Calculated properties

## RaPdPtO4 (Pnma, No. 62), temperature: 300
r²SCAN results
lattice thermal conductivity in its best direction at 300 K by the Boltzmann equation in r2SCAN: 17.00 W/(m K)
mean lattice thermal conductivity with one isotope of each element at 300 K by the Boltzmann equation in r2SCAN: 9.54 W/(m K)
share of the heat-carrying phonons' scattering that is by four-phonon collisions at 300 K by the Boltzmann equation in r2SCAN: 3 %
free path beyond which half of the heat is carried at 300 K by the Boltzmann equation in r2SCAN: 21.7 nm
lattice thermal conductivity along a at 300 K by the Boltzmann equation in r2SCAN: 3.29 W/(m K)
lattice thermal conductivity along b at 300 K by the Boltzmann equation in r2SCAN: 17.00 W/(m K)

## TaSiAs (P4/nmm)
PBEsol results
phonon-limited resistivity at 300 K along the best direction: 34.32 μΩ cm
ratio of the highest to the lowest resistivity by direction: 1.16
phonon-limited resistivity at 77 K by Ziman's formula: 5.21 μΩ cm
rise of the phonon-limited resistivity with temperature at 300 K: 0.38 % per K
Drude lifetime of the electrons at 300 K: 17.6 fs
plasma energy in PBEsol: 2.71 eV

## CdCSe3 (R-3c)
SevenNet-l3i5 (machine-learned potential) results
remark: doubtful: it relaxed to a cell whose proportions differ from the given one's by over 8%
energy of formation: 0.20 eV per atom

## BiScN2 (C2/m, No. 12)
r²SCAN results
remark: doubtful: it includes the strain energy of another functional's geometry
energy of formation: -0.59 eV per atom

## CuNb2S4 (Pmc21, No. 26)
PBE results
energy of formation: -0.99 eV per atom

## TaVW2 (P4/mmm, No. 123)
PBEsol results
lowest optical phonon at the zone centre (negative if imaginary): 138.8 cm⁻¹
resistivity from phonons at 300 K (in the basal plane): 6.400 μΩ cm
resistivity from phonons at 300 K (along c): 6.516 μΩ cm
electron-phonon coupling constant λ: 0.407
electrons' mean free path at 300 K: 10.99 nm

## InBi (P4/nmm, No. 129), compare: structure
RPBE results
volume in RPBE: 32.60 Å³ per atom
formation energy in RPBE: 0.002 eV per atom
experiment: volume 29.88 Å³/atom (diffraction)

## SnGeSe3 (Cmc21)
r2SCAN+rVV10 results
volume: 28.9 Å³ per atom

## HfGe (Cmcm, No. 63)
PBEsol results
density: 11.74 g/cm³
states at Fermi level: 0.28 per eV per atom

## Ca3Mg3Sb4 (R3m)
r²SCAN results
density: 3.83 g/cm³
cohesive energy: 3.07 eV/atom

## NiAs-type NbS (P63/mmc)
PBE results
computed band gap: 0.00 eV

## NpCoC2 (P4/nmm, No. 129)
r²SCAN results
density: 11.66 g/cm³
cohesive energy: 6.22 eV/atom
states at Fermi level: 0.567 per eV per atom

## Rb3Bi2F9 (P-3m1, No. 164)
HSE06 results
computed band gap: 5.29 eV

## InRhO3 (Pnma)
r²SCAN results
volume: 11.0 Å³ per atom

## PdPtB (Fdd2, No. 43)
r²SCAN results
density: 13.60 g/cm³
cohesive energy: 5.62 eV/atom
states at Fermi level: 0.28 per eV per atom

## BaAuO2 (P4/mmm)
r2SCAN+rVV10, from the optical spectrum results
plasma energy of the free electrons: 4.85 eV

## Cs7Mn2F11 (I4/mmm, No. 139)
r2SCAN+U results
volume: 22.1 Å³ per atom

## MnRuO4 (Cmmm, No. 65)
a test of r2SCAN+U's magnetic order (no splitting calculated) results
mean altermagnetic splitting in HSE06: 0.000 eV

## KGeCl3 (R-3)
r2SCAN+rVV10 results
energy of formation: -1.47 eV per atom

## TaRuGe (P4/nmm)
PBEsol results
lowest optical phonon at the zone centre (negative if imaginary): 95.63 cm⁻¹
resistivity from phonons at 300 K (in the basal plane): 33.60 μΩ cm
resistivity from phonons at 300 K (along c): 37.86 μΩ cm
electron-phonon coupling constant λ: 0.557
electrons' mean free path at 300 K: 3.600 nm

## hexagonal TaB2, at 9 GPa
PBE results
lowest optical phonon at the zone centre (negative if imaginary): 417.6 cm⁻¹

## CuAlO(PO4) (C2/m, No. 12)
r²SCAN results
density: 3.75 g/cm³
energy above competing phases: 31 meV/atom
cohesive energy: 5.44 eV/atom

## KCoO2 (Pna21, No. 33)
r2SCAN+U results
net moment: 0.00 μB per atom

## ZrFeSi (Pnma, No. 62)
r²SCAN results
density: 6.29 g/cm³
energy above competing phases: -41 meV/atom
cohesive energy: 5.71 eV/atom
states at Fermi level: 0.25 per eV per atom